Simulation summary

Ni4CuS8 (F-43m, #216) by hybrid DFT (HSE06) -> theoretical E_g 0.00 eV
IrMoSi (Pnma, #62) by DFT (LDA) -> theoretical E_g 0.00 eV
Rh6RuTi (P4/mmm, #123) by hybrid DFT (HSE06) -> theoretical E_g 0.00 eV
Mg2MnI6 (P-31m) by evGW0@r²SCAN -> theoretical E_g 4.94 eV
USr2Rb2O6 (C2/m, #12) by hybrid DFT (HSE06) -> theoretical E_g 4.23 eV
HfHgF6 (R-3, #148) by DD-RSH-CAM -> theoretical E_g 9.96 eV
Cd4STe3 (P3m1) by hybrid DFT (HSE06) -> theoretical E_g 1.11 eV
Ga2Rh2Ba (I4/mmm, #139), spin polarisation off by DFT (r2SCAN) -> theoretical E_g 0.00 eV
AlGa3N3Sb (Cm) by hybrid DFT (HSE06) -> theoretical E_g 0.00 eV
SrPdSi3 (I4mm), (100) surface, 10.7 Å film by DFT-PBEsol -> theoretical E_g 0.00 eV
double perovskite ScBa2SbO6, +0.75% (001) biaxial strain by optB88-vdW -> theoretical E_g 2.62 eV [measured: unstrained ScBa2SbO6 (Fm-3m): band gap 4.2 eV (powder, diffuse reflectance)]
PdV2O6 (P-1), on the lattice of CuV2O6 by hybrid DFT (HSE06) -> theoretical E_g 2.24 eV